Formula; Symmetry; System; Method; Result; observed
K2W2O7; P21/c; -; r²SCANh; volume 14.5 Å³/atom; volume = 14.36 Å³/atom (diffraction)
AgCd2AlTe4; I-42m; Al vacancy, in the growth that favours it most; r²SCAN+rVV10 with HSE06 band edges; formation energy with Fermi level in mid gap 1.56 eV; -